{"compound": "monoclinic Tl3Ag7Te4", "space_group": "Pm, #6", "method": "DFT-PBE", "volume per atom [Å3/atom]": 26.9}
{"compound": "monoclinic Al2GaP2As", "space_group": "Cm, #8", "method": "HSE06@PBE", "calculated direct band gap [eV]": 2.376}
{"compound": "B-type Nd2O3", "space_group": "C2/m, #12", "method": "DFT-PBEsol", "heat of formation [eV per atom]": -3.36, "experimental value": "Nd2O3 (P-3m1): formation enthalpy -1807 kJ/mol, or -3.745 eV/atom (powder, 298.15 K, assessed combustion and solution calorimetry)"}
{"compound": "Ni2VAl", "space_group": "Fm-3m", "method": "DFT-r2SCAN", "heat of formation [eV per atom]": -0.40}
{"compound": "RbNaO", "space_group": "R-3m", "method": "r²SCAN+rVV10", "modulus of rigidity (G) [GPa]": 8, "tensile modulus [GPa]": 20}
{"compound": "ZrIrSn", "space_group": "P-62c", "method": "DFT-r2SCAN", "volume per atom [Å3/atom]": 19.2, "experimental value": "ZrIrSn (P-62m): volume 18.88 Å³/atom (diffraction)"}
{"compound": "rhombohedral RuBr3", "space_group": "R-3, #148", "method": "r²SCAN+rVV10", "net spin moment [μ_B/atom]": 0.00}
{"compound": "triclinic Si2B3O4N3", "space_group": "P1, #1", "system": "without spin polarization", "method": "DFT-r2SCAN", "density [g cm⁻³]": 2.39, "E_coh [eV per atom]": 6.63}
{"compound": "monoclinic Ag3I5", "space_group": "C2, #5", "method": "DFT-HSE06", "calculated band-gap energy [eV]": 1.99}
{"compound": "rhombohedral Co15Mn2Y2", "space_group": "R-3m, #166", "method": "DFT-r2SCAN", "density [g cm⁻³]": 7.95, "E_coh [eV per atom]": 4.61, "electronic DOS g(E_F) [per eV per atom]": 0.58}
{"compound": "monoclinic Hf2Se3S3", "space_group": "Pm, #6", "system": "two-dimensional (2D) nanosheet, 3L", "method": "PBE+D3(BJ)", "cleaving energy [J/m^2]": 0.44}
{"compound": "rock-salt CaSe", "space_group": "Fm-3m", "system": "+0.75% uniaxial strain along [001]", "method": "optB88-vdW", "calculated direct band gap [eV]": 2.964, "experimental value": "unstrained CaSe (NaCl type, Fm-3m): smallest direct gap 4.9 eV (single crystal, 2 K, direct gap at X point)"}
{"compound": "Ba center in 10-nm-thick Ga17In19N36", "method": "VASP (PBE+U)", "E_t − E_v [eV]": 1.027, "classical barrier for electron capture [eV]": 0.00491, "log10 of the Shockley–Read–Hall lifetime [s]": -9.99, "base-10 logarithm of the internal quantum efficiency at 10 A·cm⁻² [%]": -2.28}
{"compound": "rhombohedral Sn3BaS4", "space_group": "R3m, #160", "method": "DFT-HSE06", "calculated band-gap energy [eV]": 0.62}
{"compound": "monoclinic AcBa2N2Cl", "space_group": "Cm, #8", "method": "r²SCAN+rVV10", "remark": "without LO-TO splitting", "highest Γ-point phonon frequency [cm⁻¹]": 446}
{"compound": "zinc blende ZnO", "system": "ε_biax = +1.5% in the (001) plane", "method": "RPBE", "calculated band-gap energy [eV]": 0.59, "experimental value": "unstrained ZnO (zinc blende, F-43m): band gap 3.27 eV"}